Simulation summary

We ran PBEsol on orthorhombic AlGa5Sb6 (space group Pmm2) and found that its volume per atom is 28.6 Å³ per atom.
When K4La3YTe8 (space group R-3m) is calculated with r2SCAN+rVV10, the volume per atom is 37.5 Å³ per atom.
When monoclinic Sc4Y3S8 (space group C2/m) is calculated with r2SCAN, the volume per atom is 20.5 Å³ per atom.
When rhombohedral Ag3K2S2I (space group R-3m) is calculated with r2SCAN, the volume per atom is 31.9 Å³ per atom.
We ran r2SCAN on tetragonal CuCdOS (space group P4/nmm) and found that its volume per atom is 16.2 Å³ per atom.
We ran PBEsol on rhombohedral Ag4Ni3Ir (space group R3m) and found that its volume per atom is 14.0 Å³ per atom.
We ran r2SCAN on CuAsS (space group Imm2) and found that its volume per atom is 19.3 Å³ per atom. When CuAsS (Pnma) is measured, the volume is 19.35 Å³/atom (298 K, diffraction).
We ran HSE06+D3(BJ) on C4H4N8O2 (space group P21/c) (at 4.5 GPa) and found that its volume per atom is 8.5 Å³ per atom. Experimentally, C4H4N8O2 (P21/c) at ambient pressure has a volume of 10.03 Å³/atom (153 K, diffraction).